Computed values

* Au2Sn2Sb (Cmc21): PBEsol average DOS within approximately ±0.4 eV of the Fermi level 0.389 states/eV per atom
* Zr4GaN2 (Cmcm): r2SCAN elastic constant C11 282 GPa, elastic constant C12 128 GPa, elastic constant C13 117 GPa, elastic constant C22 271 GPa, elastic constant C23 124 GPa, elastic constant C33 293 GPa
* Cu2HgGeSeS3 (Cm), molybdenum substitutional on copper (MoCu): the study of a defect (r2SCAN, along one configuration coordinate) defect luminescence FWHM at room temperature 0.18 eV
* Ba2InZrO6 (Fm-3m): HSE06 computed bandgap energy 0.00 eV
* Ti6GaC3 (P2_1/m): r2SCAN (remark: metallic, and in good metals electrons carry most of the heat) Pugh's ratio B/G 1.87, speed of longitudinal sound waves 7.28 km s⁻¹, shear sound velocity 4.06 km s⁻¹, average sound velocity 4.52 km s⁻¹, Debye temp. 571 K, minimum lattice thermal conductivity 1.5 W m-1 K-1
* TbLu3Br6 (P2/m): r2SCAN+rVV10 G-modulus 12 GPa, Young's modulus (Y) 29 GPa
* Tl3InCr2Cl9 (P-3m1): r2SCAN+U+rVV10 magnetization M 0.00 μB per atom
* Ca3Rh3Zn8 (Immm): r2SCAN 4d orbital population per Rh atom (occupied states) 8.9, EF-referenced center of mass of the occupied Rh 4d partial DOS -2.09 eV, 3d orbital population per Zn atom (occupied states) 10, EF-referenced center of mass of the occupied Zn 3d partial DOS -7.38 eV
* Mo3Cu (Immm), on the lattice of Mo3Ag: PBEsol computed bandgap energy 0.00 eV
* MgHgZn2Se4 (I-42m), vacancy on the mercury sublattice (VHg): HSE06 (remark: further charges may be stable) ε(0/+2) − Ev 0.46 eV, Ec − ε(0/+2) 1.52 eV, ε(−2/0) − Ev 0.77 eV, Ec − ε(−2/0) 1.21 eV
* CoPd3 (R-3m), at p = 10 GPa: OFR2 magnetization M 0.72 μB per atom; vs measured: CoPd3 (alloy, Fm-3m) at ambient pressure: saturation moment per atom 0.85 μB (magnetic induction)
* BaSrMnS3 (Pnma), evaluated at temperature T = 600 K: r2SCAN+rVV10 cubic-to-harmonic force ratio in percent at classical thermal displacements 27, four-phonon scattering as a percentage of all scattering of heat-carrying phonons 9, off-diagonal contribution to lattice thermal conductivity in percent 15